{"compound": "L12 Ni3Ge", "system": "pressure: 12 GPa", "method": "DFT-PBEsol", "remark": "doubtful", "density of states within about 0.2 eV of the Fermi energy [states/eV per atom]": 0.451}
{"compound": "orthorhombic NaSbS2 (sodium metathioantimonite)", "space_group": "Fdd2", "method": "DFT-HSE06", "theoretical E_gap [eV]": 1.66, "expt.": "NaSbS2 (monoclinic, C2/c): band gap = 1.73 eV (powder, 300 K, UV-Vis diffuse reflectance)"}
{"compound": "tetragonal NiSc2Si2", "space_group": "P4/mbm", "method": "DFT-r2SCAN", "D_calc [g/cm³]": 4.28, "formation energy with respect to competing phases [meV/atom]": 82, "E_coh [eV/atom]": 5.22, "electronic DOS g(E_F) [per eV per atom]": 0.41}
{"compound": "KAlBr4", "space_group": "P212121", "method": "DFT-HSE06", "theoretical E_gap [eV]": 5.58}
{"compound": "hexagonal SnNaAs", "space_group": "P63mc", "method": "the Wannier-Mott model (on r²SCAN's masses and permittivity)", "Wannier exciton Bohr radius a_X [Å]": 78.0, "E_b (Wannier-Mott) [eV]": 0.009}
{"compound": "orthorhombic ZnNaAs", "space_group": "Pca21", "method": "DFT-r2SCAN", "maximum eigenvalue of the hole effective-mass tensor [m0]": 1.44, "splitting between the top two valence bands at the VBM [eV]": 0.41, "smallest splitting between the lowest and next conduction bands near the conduction band minimum [eV]": 0.25, "minimum energy spacing between the highest and second-highest valence bands near the band edge [eV]": 0.03, "heavier-carrier mean m* [m0]": 0.53}
{"compound": "AlBP2", "space_group": "P-4m2", "system": "neutral B interstitial, 32-atom cell", "method": "revPBE", "net μ_spin per cell [μ_B]": 1, "maximum atom-resolved spin moment [μ_B]": 0.166}
{"compound": "trigonal MoWSe3Te", "space_group": "P3m1", "system": "ε = -2.25% along [11-20], all other strain components zero", "method": "GW (G0W0 from PBE)", "remark": "doubtful", "theoretical E_gap [eV]": 1.01}
{"compound": "ScCuAl", "space_group": "P-62m", "method": "DFT-r2SCAN", "D_calc [g/cm³]": 4.54, "formation energy with respect to competing phases [meV/atom]": -32, "E_coh [eV/atom]": 4.33, "electronic DOS g(E_F) [per eV per atom]": 0.49}
{"compound": "L1₁-ordered CuPt", "system": "pressure: 15 GPa", "method": "DFT-r2SCAN", "remark": "doubtful", "density of states within about 0.2 eV of the Fermi energy [states/eV per atom]": 0.367}
{"compound": "tetragonal Al2GaAsSb2", "space_group": "I-4m2", "method": "PET-OMAD-S+D3(BJ) (machine-learned potential)", "volume per atom [Å3/atom]": 25.9}
{"compound": "tetragonal U2Ni2Mg4O11", "space_group": "P4/mmm", "method": "r²SCAN+U", "largest atom-resolved magnetic moment [μ_B]": 1.67, "saturation magnetization [T]": 0.00, "energy by which FM order is favored over the best competing order [meV per magnetic atom]": -42}
{"compound": "orthorhombic SnTiSb", "space_group": "Fddd", "method": "DFT-r2SCAN", "D_calc [g/cm³]": 7.32, "formation energy with respect to competing phases [meV/atom]": 49, "E_coh [eV/atom]": 3.83, "electronic DOS g(E_F) [per eV per atom]": 0.52}
{"compound": "monoclinic TiNa2O3", "space_group": "C2/m", "method": "DFT-HSE06", "remark": "without LO-TO splitting", "maximum zone-center phonon frequency (no LO-TO splitting) [cm⁻¹]": 792}
{"compound": "orthorhombic SnMgSr", "space_group": "Pnma", "method": "HSE06 with spin-orbit coupling", "E_g (HSE06+SOC) [eV]": 0.00, "E_inv (HSE06, negative for inverted bands) [eV]": 1.22, "topologically nontrivial band gap calculated with HSE06 [eV]": 0.00}
{"compound": "trigonal Li2HfF6 (lithium hexafluorohafnate)", "space_group": "P-31m", "method": "DFT-r2SCAN", "volume per atom [Å3/atom]": 10.9, "expt.": "volume = 11.06 Å³/atom (293 K, diffraction)"}
{"compound": "hexagonal K3Nb3O12B2", "space_group": "P-62m", "method": "DFT-HSE06", "theoretical E_gap [eV]": 3.49}
{"compound": "B1 magnesium monoxide", "method": "HSE06@PBE", "theoretical E_gap [eV]": 6.52, "expt.": "band gap = 8.0 eV (rock-salt, approximate value)"}
{"compound": "trigonal SiS2 (silicon(IV) sulfide)", "space_group": "P3121", "method": "rev-vdW-DF2", "volume per atom [Å3/atom]": 21.2, "expt.": "SiS2 (I-42d): volume = 21.34 Å³/atom (diffraction)"}
{"compound": "orthorhombic CdBa2S3", "space_group": "Pnma", "method": "r²SCANh", "volume per atom [Å3/atom]": 28.3, "expt.": "volume = 27.77 Å³/atom (diffraction)"}
{"compound": "Y2Zr3O9", "space_group": "P1", "method": "a learned potential, harmonic, on a structure that the potential relaxed and DFT didn't", "minimum optical mode frequency at Γ from a machine-learning force field (MLFF, imaginary modes negative) [cm⁻¹]": 92, "highest Γ-point phonon frequency without LO-TO splitting (machine-learning potential) [cm⁻¹]": 821, "minimum phonon frequency over cell-doubling q-points with a machine-learned interatomic potential (negative values denote imaginary frequencies) [cm⁻¹]": 63, "imaginary soft-mode frequency from an ML potential (most negative value, 0 if none) [cm⁻¹]": 0, "highest phonon frequency from a machine-learned interatomic potential [cm⁻¹]": 828, "mean phonon frequency ⟨ω⟩ (MLIP) [cm⁻¹]": 360}
{"compound": "hexagonal TaPaRb2Se6", "space_group": "P63mc", "method": "r²SCAN+rVV10", "volume per atom [Å3/atom]": 31.0}
{"compound": "K2TaSbO6", "space_group": "C2/m", "method": "DFT-r2SCAN", "volume per atom [Å3/atom]": 15.8}
{"compound": "rutile-type silicon(IV) oxide", "system": "ε = +2% along [110], all other strain components zero", "method": "PET-MAD-S 1.6 (machine-learned potential)", "strain energy E_s [meV/atom]": 5.593, "uniaxial tensile stress (negative in compression) [GPa]": 11.10}
{"compound": "fcc Ir", "space_group": "Fm-3m", "system": "+1.2% uniaxial strain along [001]", "method": "PBEsol+SOC", "volume per atom [Å3/atom]": 14.2, "expt.": "unstrained Ir (Fm-3m): volume = 14.15 Å³/atom (diffraction)"}
{"compound": "tetragonal MoWO6", "space_group": "P4mm", "system": "pressure: 9 GPa", "method": "DFT-PBEsol", "theoretical smallest valence-to-conduction band gap at the same k-point [eV]": 0.177}
{"compound": "InMgBi", "space_group": "P4/nmm", "method": "SevenNet-0 (machine-learned potential)", "elastic stiffness constant C11 [GPa]": 26.09, "elastic stiffness constant C12 [GPa]": 21.42, "elastic stiffness constant C13 [GPa]": 18.03, "elastic stiffness constant C33 [GPa]": 26.07, "elastic stiffness constant C44 [GPa]": 0.09}
{"compound": "Ba2HoAuO6", "space_group": "Fm-3m", "method": "DFT-PBE", "remark": "4f levels left out", "theoretical minimum vertical gap between the valence and conduction bands [eV]": 1.62}
{"compound": "cubic caesium silver indium chloride", "method": "DFT-PBEsol", "remark": "doubtful", "average ε_∞": 3.991, "long-wavelength index of refraction (isotropic average)": 1.998}
{"compound": "tetragonal CdMg2O3(110) slab", "space_group": "I4/mmm", "system": "4.4 Å thick", "method": "DFT-PBEsol", "average nearest-neighbor distance [Å]": 2.113, "height difference between the highest and lowest nuclei in the film [Å]": 2.457, "shortest interatomic distance d_min [Å]": 2.061}
{"compound": "monoclinic NbAsP", "space_group": "Cm", "method": "DFT-HSE06", "remark": "doubtful: the gap is so narrow that the bands may be crossed or inverted", "theoretical E_gap [eV]": 0.13}
{"compound": "SrTl3", "space_group": "Pm-3m", "method": "DFT-PBE", "volume per atom [Å3/atom]": 31.5}